Computed values

When As₂Ba₂O₂Zn₃ (I4/mmm, tetragonal) is calculated with DFT-r2SCAN, the elastic modulus c11 is 144 GPa, the elastic modulus c12 is 59.4 GPa, the elastic modulus c13 is 40.2 GPa, the elastic modulus c33 is 86.3 GPa, the elastic modulus c44 is 43.4 GPa and the elastic modulus c66 is 57.3 GPa. Measurements on Ta (Im-3m) find a bulk modulus of 200 GPa (300 K). We ran MS2 on body-centered cubic tantalum and found that its bulk modulus is 209 GPa. We ran DFT-r2SCAN on SnNbS2 (P63/mmc) and found that its slope of ω(P) for the highest-energy phonon is 4.7 cm-1/GPa, its −d ln ω_max/d ln V is 0.87, its minimum mode Grüneisen parameter γ_min (ω ≥ 50 cm-1) is 0.65 and its K is 78 GPa. We ran r²SCAN+rVV10 on platinum rhodium sulfide (Pt₂RhS₆) (C2/m, monoclinic) and found that its elastic modulus c11 is 60.4 GPa, its elastic modulus c12 is 23.8 GPa, its elastic modulus c13 is 24.5 GPa, its elastic modulus c22 is 166 GPa, its elastic modulus c23 is 67.4 GPa and its elastic modulus c33 is 157 GPa. We ran DFT-r2SCAN on palladium gold oxide (PdAuO₂) (C2/m, monoclinic) and found that its crystallographic density D_x is 10.26 g/cc, its energy relative to the most stable decomposition products is 61 meV/atom, its cohesive energy per atom is 3.62 eV/atom and its electronic density of states at the Fermi level N(E_F) is 0.11 per eV per atom. When Br₂Cs₂F₄Se (I4/mmm, tetragonal) is calculated with r²SCAN+rVV10, the electron density-of-states effective mass is 6.0 m0, the effective density of states in the conduction band at 300 K is 3.7e+20 per cm³, the ΔE to next CB is 2.27 eV, the hole effective mass m_h* is 0.39 m0, the hole DOS effective mass is 8.2 m0 and the effective density of states for holes at T = 300 K is 5.9e+20 per cm³. We ran rev-vdW-DF2 on manganese ditelluride (Cmce, orthorhombic) and found that its maximum first-shell Mn–neighbour separation r_max is 2.666 Å. We ran r²SCAN+U on chromium tin vanadium oxide (CrSnVO₆) (P4₂nm, tetragonal) and found that its vanadium electric field gradient (V_zz) is 1.58 ×10²¹ V/m², its EFG asymmetry parameter η at the V site is 0.72, its abs(C_Q) for V is 1.98 MHz and its max. NQR freq. (V) is 0.402 MHz. When Ba₃GeO₅ (R3m, rhombohedral) is calculated with DFT-r2SCAN (remark: has imaginary modes; without LO-TO splitting), the highest Γ-point phonon frequency is 747 cm⁻¹. When the La-Y-In compound LaYIn₄ (Imm2, orthorhombic) is calculated with DFT-r2SCAN, the shortest In–In distance is 2.89 Å, the d_NN(Y–In) is 3.34 Å and the d_NN(La–In) is 3.41 Å. When La3RhAg2In3 (P-62m) is calculated with DFT-r2SCAN, the silver electric field gradient (V_zz) is 10.7 ×10²¹ V/m², the EFG asymmetry parameter η at the Ag site is 0.00, the indium electric field gradient (V_zz) is -6.05 ×10²¹ V/m², the EFG asymmetry parameter η at the In site is 0.63, the abs(C_Q) for In is 113 MHz and the max. NQR freq. (In) is 18.2 MHz. When unstrained BaTe (Fm-3m) is measured, the volume is 42.62 Å³/atom (diffraction). When rock-salt BaTe (Fm-3m) (-1.5% biaxial strain in the (110) plane) is calculated with PET-OMat-S (machine-learned potential), the atomic volume is 44 Å³ per atom. We ran DFT (LDA) on MnZnF4 (Pnc2) (remark: not the ground state) and found that its highest spin magnetic moment among all atomic sites is 4.864 μB. When unstrained RbIO3 (R3m) is measured, the optical gap is 4.0 eV (at an unstated temperature). We ran DSH on rubidium iodate (Pmn2₁, orthorhombic) (at the lattice parameters of CsIO₃) and found that its calculated band gap is 5.3 eV. When bismuth tungsten oxide (Bi₆WO₁₂) (R3̄, rhombohedral) is calculated with DFT-r2SCAN, the bismuth electric field gradient (V_zz) is -31.2 ×10²¹ V/m², the EFG asymmetry parameter η at the Bi site is 0.68, the abs(C_Q) for Bi is 319 MHz, the max. NQR freq. (Bi) is 51.1 MHz, the tungsten electric field gradient (V_zz) is 0.88 ×10²¹ V/m² and the EFG asymmetry parameter η at the W site is 0.00. When the (210) surface of A15 Zr3Au (Pm-3n) is calculated with DFT-r2SCAN, the surface energy σ is 1.9 J/m^2. We ran DFT-r2SCAN on hafnium aluminum silicide (Hf₄Al₁₁Si) (Pmmm, orthorhombic) and found that its density of states at the Fermi energy is 0.31 per eV per atom. When barium iron titanium oxide (Ba₃Fe₂TiO₉) (P6₃mc, hexagonal) is calculated with r²SCAN+U and HSE06, the optical permittivity ε_opt is 6.23, the lattice contribution to the permittivity ε_latt is 24.6, the RI is 2.50, the birefringence Δn is 0.058, the sub-bandgap reflectance is 0.183 and the electronic polarisability is 29.7 Å³ per formula unit. We ran r²SCAN+U+rVV10 on CrF₂H₂ (C2/m, monoclinic) and found that its m_h* (9° from a) is 15 m0. When the ZrO₁.₄₅N₀.₃₆/4H-SiC interface is calculated with r²SCAN with hybrid band edges (remark: a learned potential made the glass), the VBO (4H-SiC − ZrO1.45N0.36) is 1.128 eV. We ran r²SCAN+rVV10 on amorphous Ge20As8Te72 (remark: a learned potential made the glass) and found that its dens. is 5.428 g/cc, its Young's modulus E is 19.780 GPa, its ⟨CN⟩ is 2.567, its mean bond length is 2.684 Å and its formation energy is 0.075 eV/atom. We ran DFT-r2SCAN on the Sr-Au-Zn compound SrAu₉Zn₂ (I4₁/amd, tetragonal) and found that its optical reflectivity R at 450 nm is 51 %, its optical reflectivity R at 550 nm is 79 %, its optical reflectivity R at 633 nm is 84 % and its optical reflectivity R at 650 nm is 84 %. Experimentally, Y2O3 (Ia-3) has a thermal conductivity of 12.8 W/(m K) (295 K). We ran DFT-r2SCAN on yttria (R3̄c, rhombohedral) (at 300 kelvin) and found that its lattice heat conductivity is 13 W/m·K, its lattice thermal conductivity κ_l in the absence of isotopic disorder is 13 W/m·K, its κ_L at 100 nm grain size is 7.0 W/m·K, its phonon thermal diffusivity is 5.6 mm²/s, its C_V is 2.32 MJ/(m³ K) and its heat-capacity-weighted anharmonic phonon linewidth as a percentage of frequency is 1.6. We ran DFT-PBEsol on lithium mercury thallium selenide (LiHg₂TlSe₄) (I4̄2m, tetragonal) and found that its C44 is 17.97 GPa, its ν_H is 0.359, its polycrystalline longitudinal elastic wave velocity v_l is 2.800 km s⁻¹, its v_t (polycrystal) is 1.314 km s⁻¹ and its Debye temperature Θ_D from the average sound velocity is 145.2 K. When potassium zinc indium bromide (K₃ZnIn₃Br₈) (R3̄m, rhombohedral) is calculated with r²SCAN+rVV10, the potassium electric field gradient (V_zz) is 1.32 ×10²¹ V/m², the EFG asymmetry parameter η at the K site is 0.53, the abs(C_Q) for K is 1.93 MHz, the max. NQR freq. (K) is 1.01 MHz, the zinc electric field gradient (V_zz) is -0.121 ×10²¹ V/m² and the EFG asymmetry parameter η at the Zn site is 0.00. When La on Hf's site next to Ta on Hf's site in HfZrO4 (Pc) (an ordered alloy) is calculated with PBE0 (remark: the host may rearrange around La_Hf–Ta_Hf(+2)), the transition level ε(2+/+) measured from the VBM is 0.80 eV. We ran mTASK on B₂O₉S₂ (C2, monoclinic) and found that its electron effective mass is 0.92 m0. When O₆Pb₃Te (R3̄, rhombohedral) is calculated with DFT-r2SCAN, the VB1–VB2 splitting is 0.02 eV. We ran DFT-r2SCAN on hafnium zirconium nitride (HfZr₅N₃) (Cmmm, orthorhombic) and found that its Hf-5d N(E_F) per eV per Hf atom is 0.48, its Zr-4d N(E_F) per eV per Zr atom is 0.55 and its N-2p N(E_F) per eV per N atom is 0.085. When NaAlS2 (C2) (on the lattice of NaAlSe2) is calculated with DFT-r2SCAN (remark: without LO-TO splitting), the highest Γ-point phonon frequency is 498 cm⁻¹. When strontium magnesium chloride (SrMg₃Cl₈) (R3̄m, rhombohedral) is calculated with r²SCAN+rVV10, the d_NN(Mg–Cl) is 2.50 Å and the d_NN(Sr–Cl) is 2.88 Å. We ran DFT-r2SCAN on a (001)-oriented surface of silver manganese sulfide (AgMnS₂) (C2/m, monoclinic) (half a layer of Ag termination above S) and found that its surface energy σ is 0.9 J/m^2.